Crystal  Space group  Case  Theory  Remark  Result  experimental value
TiScRbBr₆  C2/c, #15  -  r2SCAN+U+rVV10  -  hole mass (along b) 11 m_e; hole mass (at 3° from a) 36 m_e  -
LiK₂RbCl₄  Cmcm, #63  -  r2SCAN+rVV10  -  formation energy -2.22 eV per atom  -
Fe₃UB₂  P6/mmm, #191  -  DFT (r2SCAN)  -  rms displacement at 298 K (U, c) 0.064 Å; rms displacement at 298 K (U, perpendicular to c) 0.068 Å; rms displacement at 298 K (Fe, c) 0.071 Å; rms displacement at 298 K (Fe, perpendicular to c) 0.071 Å; rms displacement at 298 K (B, c) 0.069 Å; rms displacement at 298 K (B, perpendicular to c) 0.078 Å  -
melt-quenched amorphous Al₂₀B₂₀O₆₀  -  -  r2SCAN+rVV10  a learned potential made the glass; this method failed its lab check; its conductivities tend to be low  Allen-Feldman thermal conductivity at 300 K 0.932 W/(m K); thermal diffusivity at 300 K 0.439 mm²/s  -
SnBaTl₂Se₄  P4̄2₁c, #114  temperature: 300  Boltzmann equation in r2SCAN+rVV10  -  mean lattice thermal conductivity in r2SCAN with dispersion forces at 300 K 0.29 W/(m K); lattice thermal conductivity in its worst direction at 300 K by the Boltzmann equation in r2SCAN 0.29 W/(m K); ratio of the best direction's lattice thermal conductivity to the worst's at 300 K by the Boltzmann equation in r2SCAN 1.03; mean width of the phonons, as a share of their frequency, at 300 K by the Boltzmann equation in r2SCAN 7.94 %; share of the lattice thermal conductivity that is tunnelling between modes at 300 K by the Boltzmann equation in r2SCAN 48.01 %  -
AlTi₄N₃  P6₃/mmc, #194  (101̄0) biaxial strain, ε = +2%  LDA+U  -  volume 11.3 Å³ per atom  unstrained AlTi4N3 (P63/mmc): volume = 11.33 Å³/atom (diffraction)
Ru₄ZrMg₂Ge  P4/mmm, #123  -  SOGGA  -  formation energy -0.19 eV per atom  -
BiNbO4  C2  -  r2SCAN shifted to the HSE06 gap with spin–orbit coupling  -  onset of direct absorption at 1 per μm 3.99 eV; theoretical onset above band gap 0.46 eV; onset of direct absorption at 10 per μm 4.33 eV; direct absorption at 589 nm 0.00 per μm; efficiency of an ideal solar cell 0.5 μm thick by direct absorption 0.0 %  -
Zn₃Ba₂As₂O₂  I4/mmm, #139  -  r2SCAN shifted to the HSE06 gap  -  refractive index at long wavelengths 2.87; electronic permittivity 8.23; refractive index at 589 nm 3.16; birefringence at long wavelengths 0.001; birefringence at 589 nm 0.223; onset of direct absorption at 1 per μm 1.28 eV  -
Sc₃S₄(201)  C2/m, #12  top layer S, then Sc  DFT (r2SCAN)  -  outer atoms move out from slab middle (S) -0.01 Å  -
NiGe2  Fm-3m  neutral H interstitial, 24-atom cell  DFT (r2SCAN)  -  density of states within about 0.4 eV of the Fermi level 0.352 states/eV per atom  -
K3Ac3US8  R-3m  -  hybrid DFT (HSE06)  -  theoretical band gap 2.88 eV  -
Hf2RhIr  Cmcm  -  DFT (r2SCAN)  -  unscreened plasma energy of free electrons 3.67 eV; least unscreened plasma energy over polarisations 1.86 eV; lowest plasmon 13.03 eV; sunlight absorbed by an opaque piece 45 %; daylight through a 10 nm film 25 %; width of hyperbolic range 0.00 eV  -
(NH4)2MoS4  Pnma  -  r2SCAN+rVV10  -  energy above hull 22 meV/atom; cohesive energy 3.56 eV/atom; density 2.16 g/cm³  -
Co₂Sc₃Ge₄  C2/m, #12  -  DFT (r2SCAN)  -  bulk modulus 110 GPa  -
Cs2Nb3O5Cl7  C2/c  -  hybrid DFT (HSE06)  -  theoretical least direct gap 3.71 eV; theoretical band gap with spin-orbit coupling 3.68 eV  -
KRhSe₂O₈  R3̄, #148  -  DFT (r2SCAN)  -  electron density of states mass 12 m_e; effective density of conduction states at 300 K 9.8e+20 per cm³; distance to the next conduction band 0.07 eV; hole mass 25 m_e; hole density of states mass 31 m_e; effective density of valence states at 300 K 4.4e+21 per cm³  -
nickel orthosilicate(010)  Pnma, #62  top layer half a layer of Ni, then O  r2SCAN+U  -  filled surface states above valence top 0.33 eV; empty surface states below conduction bottom 1.72 eV; tensile surface stress averaged over directions 0.4 N/m  -
ZnSiAsP  I2₁2₁2₁, #24  at a temperature of 600 K  DFT (r2SCAN)  -  lattice thermal conductivity (a) 9.3 W/(m K); lattice thermal conductivity (b) 9.0 W/(m K); lattice thermal conductivity (c) 8.6 W/(m K)  -
Cr₂O₅P  C2/c, #15  -  r2SCAN+U  -  shear modulus 80.2 GPa; Young's modulus 207 GPa; Poisson ratio 0.29; density 3.99 g/cm³; hydrostatic bulk modulus 158 GPa; universal anisotropy index 0.37  -
W₂BaLi₂O₈  P2₁/c, #14  -  DFT (r2SCAN)  -  density 4.99 g/cm³; energy above competing phases 41 meV/atom; cohesive energy 5.96 eV/atom  -
sodium trithiophosphate  Cmc2₁, #36  -  DFT (r2SCAN)  -  mean electron effective mass 0.63 electron masses  -
La₂N  R3̄m, #166  -  r2SCAN+rVV10  -  elastic constant (C11) 102 GPa; elastic constant (C12) 32.5 GPa; elastic constant (C13) 20.3 GPa; elastic constant (C33) 86.4 GPa; elastic constant (C44) 5.1 GPa; elastic constant (C14) -2.8 GPa  -
In₂Li₂SiSe₆  Cc, #9  Cr on the Li site (Cr_Li), Wyck. 4a, frac. coords. 0 0.1 0  r2SCAN+rVV10 with HSE06 band edges  -  unpaired electrons (charge +2) 3; unpaired electrons (charge +1) 4; unpaired electrons (charge 0) 5  -